Computed values

* AgCuHgSnS4 (I-4): HSE theoretical band gap 0.75 eV
* CoZnAl2 (Cmcm): HSE03 theoretical band gap 0.00 eV
* Ba₂CaScTi₂O₉ (P3̄m1, trigonal): HSE theoretical band gap 0.00 eV
* HfMn₂As₂ (I4/mmm, tetragonal): LDA theoretical band gap 0.00 eV
* zinc-blende YN: HSE theoretical band gap 3.08 eV; vs measured: YN (Fm-3m): band gap = 1.5 eV
* Pd₂Ge (P6₃/mmc, hexagonal): SCAN theoretical band gap 0.00 eV
* CaMn₂Cm₂Ti₂O₁₂ (P1, triclinic): HSE theoretical band gap 3.01 eV
* BaAg₂AlSe₄ (I4̄2m, tetragonal), on the lattice of BaAg2InSe4: GGA-PBEsol theoretical band gap 0.00 eV
* CeThO₄ (P4/mmm, tetragonal): HSE theoretical band gap 3.25 eV
* IrNi₆Cu (P4/mmm, tetragonal): HSE12 theoretical band gap 0.00 eV
* NbMoN₂ (R3̄m, rhombohedral): WC theoretical band gap 0.00 eV
* antiferrodistortive SrTiO₃: HSE theoretical band gap 3.39 eV; vs measured: band gap = 3.26 eV (perovskite, single crystal, 3 K, optical absorption)